Reported measurements

## W (Im-3m, 2 atoms per cell, 298 K, diffraction)
Measured results
cell volume V: 32 Å³

## AuSeCl7 (P21/c, 36 atoms per cell, diffraction)
Measured results
cell volume V: 995 Å³

## CaC4O10N2H10 (C2/c, Z = 4, 293 K, diffraction)
Measured results
cell volume V: 1060 Å³

## CaAgIn (Imm2, 12 atoms per cell, X-ray diffraction)
Measured results
cell volume V: 302 Å³